F4GeZn (P-1, triclinic)
functional: r²SCAN+rVV10
remark: without LO-TO splitting
highest optical phonon frequency at Γ: 549 cm-1

La2TeS2 (P-3m1)
functional: r²SCAN+rVV10
linear pressure coefficient of Eg: -1.7 meV/GPa
calculated ∂Eg/∂(ln V): 0.10 eV
calculated direct-gap volume deformation potential aV: 0.24 eV
hydrostatic bulk modulus: 58.7 GPa

GeIn3Na3O8 (R-3m, rhombohedral)
functional: DFT-r2SCAN
mh* (ab plane): 2.1 m0

NbO4Y (Cmmm, orthorhombic)
functional: DFT (LDA)
volume per atom: 13 Å³/atom
measured: NbO4Y (C2/c): volume = 12.22 Å³/atom (diffraction)